DFT results

- tetragonal perovskite BaTiO3, ε_biax = +2% in the (110) plane, all other strains zero: DFT-PBEsol theoretical band-gap energy 1.75 eV; vs experiment: unstrained BaTiO3 (perovskite, P4mm): band gap 3.3 eV (approximate)
- Ca2SnH2 (space group I4/mmm): DFT-r2SCAN theoretical band-gap energy 0.00 eV
- SrLa3 (space group Pm-3m): DFT-r2SCAN density of states within about 0.4 eV of the Fermi energy 1.510 states/eV per atom
- rutile OsO2: LAK density of states within about 0.2 eV of the Fermi energy 0.338 states/eV per atom
- CdPo (space group F-43m): r2SCAN+rVV10 D_calc 7.08 g/cc, E_hull (compound itself excluded from the hull) -179 meV atom⁻¹, cohesive energy 2.19 eV atom⁻¹, Fermi-level density of states 0.00 per eV per atom; vs experiment: density 7.2 g/cm³ (sphalerite)
- T2-MgAl2C2 (space group P-3m1): r2SCAN+rVV10 theoretical direct band gap 3.38 eV
- Si7AsH7 (space group Pm): r2SCAN+rVV10, averaged at 300 K average effective mass of holes 0.40 m_e
- defect chalcopyrite ZnAl2Se4: DFT-r2SCAN rigidity modulus 28 GPa, Young's modulus (Y) 69 GPa
- Au2SnF8 (space group P-1): DFT-HSE06 theoretical direct band gap 3.14 eV, theoretical band gap with SOC 3.03 eV
- sanmartinite (ZnWO4), Cu_Zn, substituted fraction x = 1/4: DFT-PBE substitution energy 2.23 eV
- NaInO2 (space group R-3m), -0.5% uniaxial strain along [0001]: DFT-PBEsol mean atomic volume 12.4 Å³ per atom
- Zn19Si9O36(SO4) (space group P1): DFT-r2SCAN theoretical band-gap energy 2.93 eV
- PtTeSe (space group P3m1): optB86b-vdW net magnetization 0.00 μ_B/atom
- rock-salt LaO (space group Fm-3m): r2SCAN with the coupling to phonons Sommerfeld constant γ from r2SCAN 5.20 mJ/(mol K²)
- zinc-blende GaP (space group F-43m): PET-OMAD-S (machine-learned potential) (remark: without LO-TO splitting) highest Γ-point phonon frequency 348 cm-1; vs experiment: highest zone-centre phonon 364.2 cm⁻¹ (far-infrared ellipsometry)
- Li7P5 (space group I-42m): LAK D_calc 1.73 g/cc
- InAl2As3 (space group I-4m2): PET-OMAD-S+D3(BJ) (machine-learned potential) mean atomic volume 23.8 Å³ per atom
- CaZn2N2 (space group P-3m1): DFT-r2SCAN ε_elec from r2SCAN 6.98
- Th2GeO6 (space group Ccce): DFT-PBEsol D_calc 8.89 g/cc
- K6Fe2O5 (space group Cm): a test of r2SCAN's magnetic order (no splitting calculated) HSE06-calculated average altermagnetic (AM) splitting of opposite-spin bands 0.000 eV
- B2O3 (space group C2): DFT-r2SCAN high-frequency relative permittivity 2.22
- NaHF2 (space group R-3m): DFT-PBEsol C33 98.82 GPa, C44 5.85 GPa, Hill-averaged Poisson ratio 0.360, v_L (polycrystal) 4.764 km/s, shear sound speed (polycrystalline) 2.226 km/s, Θ_D (elastic) 326.7 K
- alpha-KNO3 (space group Pnma): DFT-r2SCAN net magnetization 0.00 μ_B/atom
- AlBN2 (space group Pm), +1.8% shear strain between [010] and [100]: rev-vdW-DF2 average nearest-neighbour interatomic distance 1.537 Å, smallest first-neighbour distance of boron 1.377 Å, longest B bond length in the first coordination shell 1.377 Å
- Ti2N2Se (space group Immm): DFT-HSE06 theoretical direct band gap 0.65 eV
- CdGa2I8 (space group P-3): rev-vdW-DF2 D_calc 4.46 g/cc, E_hull (compound itself excluded from the hull) 54 meV atom⁻¹
- KMn2PSe (space group Cmcm): r2SCAN+rVV10 site magnetic moment (max.) 3.84 μB, μ_0M 0.00 T, magnetic energy difference ΔE = E_other − E_FM (lowest-energy other order) -534.5 meV per magnetic atom
- laitakarite (Bi4Se2S): optB86b-vdW net magnetization 0.00 μ_B/atom
- LiPt (space group Pm-3m): DFT-r2SCAN mean atomic volume 12.5 Å³ per atom; vs experiment: LiPt (P-6m2): volume 13.62 Å³/atom (diffraction)
- α-Ge3N4, (0001) in-plane biaxial strain of -2.4%: DFT-PBEsol low-frequency dielectric constant 10.1; vs experiment: Ge3N4 (phase not stated): static permittivity 6.5 (film)
- Li6CoCrO4F4 (space group P2/m): r2SCAN+U formation energy from the elements -2.61 eV atom⁻¹
- h-BN (space group P63/mmc), +1.5% shear strain between [11-20] and [1-100]: HSE06@PBE theoretical E_g (direct) 4.835 eV; vs experiment: BN (hexagonal (h-BN), P63/mmc): smallest direct gap 6.4 eV (film, 300 K, photocurrent spectroscopy)